{"formula": "Sr2CaAlN3", "sg": "P4/mmm, tetragonal", "xc": "BEEF-vdW", "V/N [Å3/atom]": 19}
{"formula": "Cs2BaZnBi2", "sg": "Pmc21, orthorhombic", "xc": "r2SCAN+rVV10", "V/N [Å3/atom]": 41}
{"formula": "ZrCo6Al5", "sg": "Cmmm", "xc": "r2SCAN", "V/N [Å3/atom]": 12}
{"formula": "MgPdInSn", "sg": "P3m1", "xc": "r2SCAN", "V/N [Å3/atom]": 23}
{"formula": "ZrNi2P2", "sg": "I4/mmm", "case": "-0.5% biaxial strain in the (100) plane", "xc": "CHGNet 0.3.0 (machine-learned potential)", "V/N [Å3/atom]": 13}
{"formula": "V6AuGe", "sg": "Pm-3, cubic", "xc": "r2SCAN", "V/N [Å3/atom]": 14}
{"formula": "KNaGdNbO5", "sg": "P4/nmm", "xc": "r2SCAN", "V/N [Å3/atom]": 15}
{"formula": "SnGeSi4", "sg": "Cm, monoclinic", "xc": "LDA", "V/N [Å3/atom]": 22}
{"formula": "Y3Pd3Ga8", "sg": "C2/m", "xc": "r2SCAN", "V/N [Å3/atom]": 18}
{"formula": "W2ReC3", "sg": "P-62c", "xc": "PBEsol", "V/N [Å3/atom]": 10}
{"formula": "Zr2Nb3AlGeSi2", "sg": "P41, tetragonal", "xc": "r2SCAN", "V/N [Å3/atom]": 17}
{"formula": "CsNaO8BrCl", "sg": "R3m, rhombohedral", "xc": "MACE-MPA-0+D3(BJ) (machine-learned potential)", "V/N [Å3/atom]": 17}
{"formula": "GeSSe", "sg": "P21/c, monoclinic", "xc": "rev-vdW-DF2", "V/N [Å3/atom]": 26}
{"formula": "MgCr2Pd8", "sg": "C2/m, monoclinic", "xc": "r2SCAN", "V/N [Å3/atom]": 15}
{"formula": "FrHgF3", "sg": "Pm-3m", "xc": "r2SCAN", "V/N [Å3/atom]": 20}
{"formula": "Na2Ti3Cl8", "sg": "C2/m, monoclinic", "xc": "r2SCAN+U", "V/N [Å3/atom]": 25, "measured": "Na2Ti3Cl8 (R-3m): volume 24.20 Å³/atom (diffraction)"}
{"formula": "HgTl2F2", "sg": "I4/mmm", "xc": "LDA", "V/N [Å3/atom]": 22}
{"formula": "Sn5SSe3Te", "sg": "I4mm, tetragonal", "xc": "PBEsol", "V/N [Å3/atom]": 27}
{"formula": "PdNi5", "sg": "C2/m", "case": "no spin", "xc": "PBEsol", "V/N [Å3/atom]": 11}
{"formula": "HfNbCGe", "sg": "P-3m1, trigonal", "case": "+1.2% biaxial strain in the (11-20) plane", "xc": "PBEsol", "V/N [Å3/atom]": 15}
{"formula": "SrMg3SiN4", "sg": "Cm, monoclinic", "xc": "MS-PBEl", "V/N [Å3/atom]": 13, "measured": "SrMg3SiN4 (I41/a): volume 12.40 Å³/atom (293 K, diffraction)"}
{"formula": "ZnIn4As4S", "sg": "R3m, rhombohedral", "xc": "PBEsol", "V/N [Å3/atom]": 27}
{"formula": "Fe4Co2SiGe", "sg": "P-4m2, tetragonal", "xc": "r2SCAN", "V/N [Å3/atom]": 11}
{"formula": "Kr", "sg": "Pm-3n", "xc": "r2SCAN+D3(BJ)-ATM+SOC", "V/N [Å3/atom]": 50}